DFT results

Compound, Symmetry, Case, Functional, Remark, Result, experiment
GaBP2, P3m1, -1% [1-100] uniaxial strain, r2SCAN, -, wavenumber of the lowest-lying optical phonon at the Brillouin zone centre (negative if imaginary) 128.5 1/cm, -
MgZn4S4Te, R3m, "(11-20) surface, 7.9 Å film", HISS, -, surface electron affinity (EA) 3.0 eV, -
rock-salt BaS, Fm-3m, -, RPBE, -, polycrystalline shear modulus G 22.6 GPa; polycrystalline Young's modulus E 56.4 GPa; isotropic Poisson's ratio 0.246; C11 76.4 GPa; C12 17.3 GPa; C13 17.3 GPa, -
4H-SiC covered by a-Si0.8Tm0.2O1.9, -, -, r2SCAN, a learned potential made the glass, density of the insulating layer 3.368 g cm⁻³; high-frequency dielectric constant of the insulator 2.357, -
ZnTe, Pa-3, -, r²SCAN+rVV10, -, average volume per atom 26 Å³ per atom, ZnTe (F-43m): volume 28.08 Å³/atom (diffraction)
Zn3Ge3N4, P1, -, r2SCAN, -, formation energy -0.2 eV/atom, -
C13H8ClF2NO, P-1, -, r²SCAN+rVV10, -, E_above_hull 300 meV/atom; atomization energy per atom 5.24 eV/atom; D_calc 1.68 g cm⁻³, -
MgRhGa2, Cmcm, -, r2SCAN, -, rhodium 4d density of states at the Fermi energy per eV per rhodium atom 0.40; gallium 4s density of states at the Fermi energy per eV per gallium atom 0.037; gallium 4p density of states at the Fermi energy per eV per gallium atom 0.37, -